{"compound": "α-SnS", "space_group": "Pnma", "system": "on the r2SCAN+rVV10 structure", "method": "r2SCAN+rVV10 with independent particles and HSE06's gap", "remark": "at long wavelengths", "refractive index n": 3.49, "refractive index anisotropy (Δn)": 0.199, "lab value": "SnS (Pnma): refractive index = 3.6 (single crystal, doped, infrared reflectivity)"}
{"compound": "perovskite KMgF3", "space_group": "Pm-3m", "method": "BLYP", "remark": "of the electrons alone, at long wavelengths", "refractive index n": 1.43, "refractive index anisotropy (Δn)": 0.000, "lab value": "refractive index = 1.392 (at 589 nm)"}